DFT results

## BaAg2MgV2O8 (P-3), interstitial H, in equilibrium with the phases into which the crystal would decompose
r2SCAN with HSE06 band edges results
defect formation energy at mid-gap: 1.19 eV

## SnNiGd (Pnma, no. 62)
r2SCAN results
logarithmic derivative of the magnetic moment with respect to volume: 0.05
incompressibility K: 91.6 GPa

## GaInZnTe2Se2 (P1, no. 1), conduction electrons
r2SCAN with spin–orbit coupling results
thermoelectric power (TEP) at 600 K with doping of 1e+18 per cubic centimetre: -379 μV/K
thermoelectric power (TEP) at 600 K with doping of 1e+19 per cubic centimetre: -204 μV/K
thermoelectric power (TEP) at 600 K with doping of 1e+20 per cubic centimetre: -113 μV/K

## filled beta-Mn-type Pd2Mo3N
r2SCAN results
E_form: -0.24 eV/atom

## C10H7N3S2 (P21/m, no. 11)
r2SCAN+rVV10 results
volume per atom: 11.3 Å³ per atom
expt.: volume = 11.91 Å³/atom (diffraction)

## Al4Sb3As (P-43m, no. 215), carbon-for-arsenic substitution
r2SCAN+rVV10 with HSE06 band edges results
charge-state transition level (0/-) referenced to the VBM: 0.09 eV
charge-state transition level (0/-) under the CBM: 1.33 eV

## CuNi3Sr3 (Cmcm, no. 63)
r2SCAN results
electric field gradient V_zz at Cu: -4.50 ×10²¹ V/m²
(V_xx − V_yy)/V_zz at the Cu site: 0.66
magnitude of the Cu quadrupole coupling constant: 24.0 MHz
highest Cu NQR frequency: 12.8 MHz

## ZrCs4O4 (P21/c, no. 14)
r2SCAN+rVV10 results
highest phonon frequency ω_max: 689 cm-1
phonon band centre: 196 cm-1
Debye temp. (from avg. phonon frequency): 376 K
maximum phonon gap width Δω_max: 249 cm-1
ZPE: 36.5 meV/atom
constant-volume specific heat (Cv, 298 K): 0.292 kJ/(kg K)

## RbKS (Pnma), Rb vacancy
r2SCAN+rVV10 with HSE06 band edges results
remark: further charges may be stable
charge-state transition level (0/-) referenced to the VBM: 0.93 eV
charge-state transition level (0/-) under the CBM: 2.48 eV

## alacranite (As8S9) (P2/c, no. 13), (120) surface
r2SCAN+rVV10 results
γ_surf: 0.21 J m-2

## Sr6Ca6SnSi5 (P-6), +0.75% biaxial strain in the (0001) plane
vdW-DF3-opt2 results
remark: doubtful: the k-points may have missed a band edge, or a crossing of bands
theoretical smallest valence-to-conduction band gap at the same k-point: 0.194 eV

## GaNbTaC (Pc, no. 7), superlattice with 2/2 periodicity
PET-MAD-S 1.6 (machine-learned potential) results
volume per atom: 14.3 Å³ per atom

## IrHfAg2O5 (P1, no. 1)
r2SCAN results
remark: the magnetic order is undecided
magnetic moment per atom: 0.05 μ_B/atom

## TbAl2Si2 (P-3m1), (10-10) surface, ending in AlSi over AlSi
r2SCAN results
work function: 4.71 eV

## Al2NiTi3N (Fd-3m, no. 227)
r2SCAN results
Ti 3d partial density of states at the Fermi level per eV per Ti atom: 0.53
Ni 3d partial density of states at the Fermi level per eV per Ni atom: 0.17
Al 3p partial density of states at the Fermi level per eV per Al atom: 0.12
N 2p partial density of states at the Fermi level per eV per N atom: 0.021

## Zn2Cu2LaBa (P-3m1, no. 164)
PBEsol results
basal-plane ρλ: 11.97 10⁻¹⁶ Ω m²
c-axis resistivity scaling figure of merit (ρ_0λ): 24.53 10⁻¹⁶ Ω m²
Poisson's ratio ν_H in the Hill approximation: 0.380
longitudinal sound velocity v_l (polycrystalline): 3.204 km/s
polycrystalline shear wave velocity: 1.410 km/s
θ_D from the mean sound velocity: 166.9 K